Calculated properties

When the Ta-Pd-Sn compound TaPd12Sn3 [Im-3m] is calculated with r2SCAN, the average volume per atom is 15.8 Å³ per atom.
In experiments on unstrained La2O2Se (P-3m1), the volume is 20.44 Å³/atom (diffraction). When La2O2Se [I4/mmm] ((001) biaxial strain, ε = -1%) is calculated with PET-OMat-S (machine-learned potential), the average volume per atom is 20.6 Å³ per atom.
We ran r2SCAN+rVV10 on SbOF3 [P2_1/m] and found that its average volume per atom is 12.9 Å³ per atom.
When the Mg-Zr-Al compound MgZr2Al [P4/mmm] is calculated with r2SCAN, the average volume per atom is 20.4 Å³ per atom.
When the Y-Sc-Rh compound Y5Sc4Rh4 [I4/m] is calculated with r2SCAN, the average volume per atom is 22.8 Å³ per atom.
When K2HfF4BrCl [Cm] (6 GPa) is calculated with r2SCAN, the average volume per atom is 17.6 Å³ per atom.
We ran r2SCAN on Sc4FeAl3 [P4/mmm] (+1.6% biaxial strain in the (001) plane) and found that its average volume per atom is 18.4 Å³ per atom.
We ran r2SCAN on SrLa2BeO5 (strontium lanthanum beryllium oxide) [Pna2_1] and found that its average volume per atom is 13.3 Å³ per atom.
When La2Y3LuO9 (lanthanum yttrium lutetium oxide) [P3m1] is calculated with HSE06, the average volume per atom is 14.3 Å³ per atom.
We ran HSE06 on TaNb3Sn2O12 (tantalum niobium tin oxide) [P1] and found that its average volume per atom is 13.0 Å³ per atom.
We ran r2SCAN on KZr6Se8 (potassium zirconium selenide) [P-3] and found that its average volume per atom is 23.6 Å³ per atom.
We ran PBEsol on Cd4BeS5 (cadmium beryllium sulfide) [I-4m2] and found that its average volume per atom is 22.3 Å³ per atom.
When Ca5MgSe6 (calcium magnesium selenide) [C2/m] is calculated with r2SCAN+rVV10, the average volume per atom is 24.9 Å³ per atom.
When AuNpI6 (gold neptunium iodide) [C2/m] is calculated with r2SCAN+rVV10, the average volume per atom is 39.8 Å³ per atom.
We ran r2SCAN on the Mn-Pd compound MnPd9 [P4/m] and found that its average volume per atom is 14.9 Å³ per atom.
When Bi2SbTe3 [P-3m1] is calculated with r2SCAN+rVV10, the average volume per atom is 34.2 Å³ per atom.
We ran r2SCAN on SrPtSi3 (strontium platinum silicide) [I4mm] and found that its average volume per atom is 18.5 Å³ per atom.
We ran r2SCAN+rVV10 on K2CrNpTe4 (potassium chromium neptunium telluride) [P2/m] and found that its average volume per atom is 33.2 Å³ per atom.
We ran PBEsol on the Ni-In-Ag compound NiIn4Ag [P4/mmm] ((001) biaxial strain, ε = +1.5%) and found that its average volume per atom is 20.4 Å³ per atom.
In experiments on Nb3Sb (Pm-3n), the volume is 18.24 Å³/atom (diffraction). When Nb3Sb (niobium antimonide) [Pm-3n] is calculated with OFR2, the average volume per atom is 18.1 Å³ per atom.
When MgCd4O5 (magnesium cadmium oxide) [I-4] (under uniaxial strain of -2.25% in the [001] direction) is calculated with PBEsol0+SOC, the average volume per atom is 14.8 Å³ per atom.
Measurements on NaFeZr2F11 (C2/m) find a volume of 14.17 Å³/atom (293 K, diffraction). When NaFeZr2F11 (sodium iron zirconium fluoride) [C2/m] is calculated with r2SCAN+U, the average volume per atom is 14.4 Å³ per atom.
When Ga4AlP5 (gallium aluminum phosphide) [Imm2] is calculated with PBEsol, the average volume per atom is 20.2 Å³ per atom.
When the Co-Ni compound CoNi [Pmma] (10 GPa) is calculated with PBEsol, the average volume per atom is 10.0 Å³ per atom.
We ran r2SCAN+U+rVV10 on K2Mn2Br7 (potassium manganese bromide) [P-1] and found that its average volume per atom is 32.6 Å³ per atom.
We ran SevenNet-l3i5 (machine-learned potential) on Sr2GeO4 [I4/mmm] and found that its average volume per atom is 13.5 Å³ per atom.
In experiments on TbNi2P2 (I4/mmm), the volume is 14.01 Å³/atom (diffraction). When TbNi2P2 (terbium nickel phosphide) [I4/mmm] is calculated with SevenNet-0 (machine-learned potential), the average volume per atom is 14.2 Å³ per atom.
We ran r2SCAN on In3BO3 [P6_3/m] and found that its average volume per atom is 16.2 Å³ per atom.
When Cs2CaZn2Se3S [Cm] is calculated with vdW-DF-C09, the average volume per atom is 27.1 Å³ per atom.
Experimentally, CrB (Cmcm) has a volume of 8.55 Å³/atom (diffraction). We ran SevenNet-l3i5 (machine-learned potential) on tetragonal CrB [I41/amd] and found that its average volume per atom is 8.4 Å³ per atom.
We ran r2SCAN on Ta4AlC2As [P-6m2] and found that its average volume per atom is 14.3 Å³ per atom.
We ran mBEEF on PbSn4S5 (lead tin sulfide) [R-3m] and found that its average volume per atom is 25.1 Å³ per atom.